antiperovskite Mn4N (Pm-3m): theory against experiment

Lattice constant a: expt.: 3.857 Å (perovskite); 3.865 Å (powder, X-ray diffraction); 3.85 Å (L'1); 3.867 Å (diffraction) | calculated: DFT-r2SCAN 3.985 Å
Formation energy: expt.: -127.61 kJ/mol, or -0.26452 eV/atom (formation enthalpy, 298 K); -30.5 kcal/mol, or -0.265 eV/atom (formation enthalpy, ε, 298 K) | calculated: DFT-HSE06 0.015 eV/atom; PET-OMat-S (machine-learned potential) -0.234 eV/atom; SevenNet-l3i5 (machine-learned potential) -0.177 eV/atom; DFT-PBE -0.155 eV/atom; r2SCAN+rVV10 -0.246 eV/atom; DFT-PBEsol -0.271 eV/atom; DFT-r2SCAN -0.31 eV/atom
Net moment: expt.: 0.2 μB (saturation moment per atom, 0 K); 0.228 μB (saturation moment per atom, fcc) | calculated: DFT-HSE06 3.046 μB/atom; LDA+SOC 2.046 μB/atom; DFT-PBE 0.338 μB/atom; MS1 2.782 μB/atom; HISS 3.125 μB/atom; PBEsol+SOC 2.32 μB/atom; DFT-PBEsol 0.308 μB/atom; MS-B86bl 2.678 μB/atom; BEEF-vdW 2.16 μB/atom; DFT (LDA) 1.865 μB/atom; DFT-r2SCAN 1.162 μB/atom; r2SCAN+SOC 2.819 μB/atom; r2SCAN+rVV10 2.782 μB/atom; optB86b-vdW 2.307 μB/atom
Volume: expt.: 11.57 Å³/atom (diffraction) | calculated: HSE03 13.61 Å³/atom; MS-B86bl 12.41 Å³/atom; DFT-r2SCAN 12.54 Å³/atom; r2SCAN+rVV10 12.48 Å³/atom; HISS 13.83 Å³/atom; mBEEF 12.5 Å³/atom; MACE-MPA-0 (machine-learned potential) 10.43 Å³/atom; DFT-PBEsol 10.01 Å³/atom; BEEF-vdW 11.67 Å³/atom; SevenNet-l3i5 (machine-learned potential) 10.49 Å³/atom; DFT (LDA) 9.667 Å³/atom; DFT-PBE 10.6 Å³/atom; DFT-HSE06 13.52 Å³/atom; PET-OMat-S (machine-learned potential) 10.52 Å³/atom
Heat capacity at 300 K: expt.: 31.254 cal/(mol K) (heat capacity, 298 K); 30.26 cal/(mol K) (heat capacity, 293 K) | calculated: DFT-r2SCAN 109.5 J/(K mol Mn4N)
Density: expt.: 6.789 g/cm³ (X-ray density); 6.76 g/cm³ (X-ray) | calculated: DFT-r2SCAN 6.19 g/cm³; DFT-PBE 7.32 g/cm³